(001) beta-AgCuPO<sub>4</sub> surface, top layer Ag, then O, from the bulk band edges; HSE06 hybrid DFT; CBM depth below vacuum: 3.8 eV
Ti-Ta-Pt compound Ti<sub>2</sub>TaPt (No. 131); r2SCAN meta-GGA; D(E<sub>F</sub>) with spin-orbit interaction: 0.68 per eV per atom; atomization energy per atom with SOC: 6.15 eV per atom
β-Ga<sub>2</sub>O<sub>3</sub>(100) contacted by TaC; r2SCAN meta-GGA; specific interfacial energy: 0.94 J m⁻²
Si(110) contacted by W<sub>2</sub>B; r2SCAN meta-GGA; specific interfacial energy: 1.52 J m⁻²
CaZrO<sub>3</sub> (calcium zirconium oxide) (No. 148); r2SCAN meta-GGA; volume: 14 Å3/atom; vs observed: CaZrO3 (Pm-3m): volume 12.99 Å³/atom (diffraction)
Cu4In3Sn (Pmm2); r2SCAN meta-GGA; main component V<sub>zz</sub> of the EFG tensor at Sn: 5.87 ×10²¹ V/m²; quadrupole asymmetry parameter for tin: 0.74
Tm2Au2In (P4/mbm); r2SCAN meta-GGA; mass density: 12.58 g/cm3; E<sub>compound</sub> − E<sub>competing</sub> phases: -24 meV per atom; total DOS at the Fermi energy: 0.48 per eV per atom
body-centered tetragonal In(101) deposited on rhombohedral Bi<sub>3</sub>Se<sub>4</sub>(0001); r²SCAN+rVV10; ideal work of separation: 0.461 J m⁻²; shortest interatomic distance across the interface: 3.08 angstrom; ΔΦ (In relative to Bi<sub>3</sub>Se<sub>4</sub>): -0.729 eV
RhSbSe (Pca21); r2SCAN meta-GGA; elastic stiffness C11: 250 GPa; elastic stiffness C12: 58.0 GPa; elastic stiffness C13: 59.3 GPa; elastic stiffness C22: 253 GPa; elastic stiffness C23: 56.8 GPa; elastic stiffness C33: 252 GPa
VAlB (vanadium aluminum boride) (No. 63); r2SCAN meta-GGA; interband ε<sub>2</sub> at 0.5 eV: 14; interband ε<sub>2</sub> at 0.75 eV: 13; interband ε<sub>2</sub> at 1 eV: 11; interband ε<sub>2</sub> at 1.25 eV: 11; interband ε<sub>2</sub> at 1.5 eV: 14; interband ε<sub>2</sub> at 2 eV: 24
K3La2AcSe6 (C2/m); r²SCAN with spin–orbit coupling; magnitude of the valence-band spin splitting: 0.00 meV; valence-band spin-splitting coefficient α: 0.00 eV Å; SOC-induced conduction-band spin splitting: 0.00 meV; spin-splitting parameter α of the conduction band: 0.00 eV Å
AgAl3 (R-3m); r2SCAN meta-GGA; product of resistivity and electron mean free path along the least favourable axis: 8.08 ×10⁻¹⁶ Ω m²
(10-1) ordered Sr<sub>0.5</sub>Ca<sub>0.5</sub>O<sub>2</sub> surface (No. 5), top layer 2 O, then SrCa, from the bulk band edges; HSE06 hybrid DFT; E<sub>vac</sub> − E<sub>VBM</sub>: 5.7 eV
Co9B (Cmcm); r2SCAN meta-GGA; volume: 10 Å3/atom
Ni<sub>3</sub>Si (trinickel silicide) (No. 221); r2SCAN meta-GGA; electrical resistivity at 300 K: 36 μΩ-cm; vs observed: resistivity 90 μΩ cm (295 K, upper end of the range 80–90 quoted in a review's table)
Zr2TiPdN (P4/mmm); r2SCAN meta-GGA; main component V<sub>zz</sub> of the EFG tensor at Zr: -12.4 ×10²¹ V/m²; quadrupole asymmetry parameter for zirconium: 0.24; magnitude of the Zr quadrupole coupling constant: 52.6 MHz; highest nuclear quadrupole resonance frequency of zirconium: 15.6 MHz; main component V<sub>zz</sub> of the EFG tensor at Ti: -10.6 ×10²¹ V/m²; quadrupole asymmetry parameter for titanium: 0.00